According to B3LYP, zinc-blende aluminum phosphide has a Debye temp. of 581 K. Measurements on it find a Debye temperature of 687 K (300 K).
At the HSEsol level, NaCl-type potassium bromide shows a Debye temp. of 176 K. In the lab, KBr (Fm-3m) shows a Debye temperature of 173 K (single crystal).
At the r2SCAN0 level, fluorite-type lead fluoride shows a Debye temp. of 236 K. In the lab, it shows a Debye temperature of 225 K (cubic, single crystal).
According to HSE06 hybrid DFT, EuIr2Si2 (I4/mmm, No. 139) has a Debye temp. of 382 K. Experiment gives it a Debye temperature of 270 K (single crystal, calorimetric, low-temperature specific heat).
According to HSEsol, cadmium chromium selenide spinel has a Debye temp. of 273 K. In experiments on it, the Debye temperature is 360 K (spinel, 90 K).
At the r2SCANh level, fcc rhodium shows a Debye temp. of 515 K. In experiments on Rh (Fm-3m), the Debye temperature is 480 K (0 K).